DFT results

With r2SCAN+U+rVV10, we obtain for monoclinic LuFe2O4 (P2/m) a largest atomic moment of 3.83 μB, a magnetisation of 0.00 T and a lead of parallel spins over the best other order of -80 meV per magnetic atom. In the lab, LuFe2O4 (R-3m) shows a net moment of 0.414 μB/atom (a saturated moment, from the magnetisation). With GGA-PBE, we obtain for InP a longitudinal speed of sound in a polycrystal of 4.712 km/s, a transverse speed of sound in a polycrystal of 2.620 km/s and an elastic Debye temperature of 291.6 K. In experiments on it, the longitudinal speed of sound is 5.13 km/s (zincblende, 300 K), the transverse speed of sound is 3.1 km/s and the Debye temperature is 321 K (zincblende, 0 K). Calculations on orthorhombic Sc2Mn3Fe (Cmcm) with r²SCAN yield a volume of 16.0 Å³ per atom. With PBEsol, quasi-harmonic to first order, we obtain for orthorhombic Cu2HgIn3 (Pmma) a mean linear thermal expansion at 300 K by PBEsol of 19.7 10⁻⁶/K, a mean Grüneisen parameter at 300 K by PBEsol of 2.07 and a thermal pressure coefficient at 300 K by PBEsol of 4.16 MPa/K. With WC, we obtain for cubic Ag2O a volume of 17.7 Å³ per atom. In the lab, it shows a volume of 17.50 Å³/atom (diffraction). With r²SCAN, we obtain for hexagonal CsFe2O4 (P-62c) a net moment of 0.00 μB per atom. With r²SCAN, we obtain for rock-salt ScN (at 3 GPa) a volume of 11.2 Å³ per atom. In the lab, ScN (Fm-3m) at ambient pressure shows a volume of 10.94 Å³/atom (diffraction). With r²SCAN, we obtain for orthorhombic Tl2O3 (Pmma) a net moment of 0.00 μB per atom.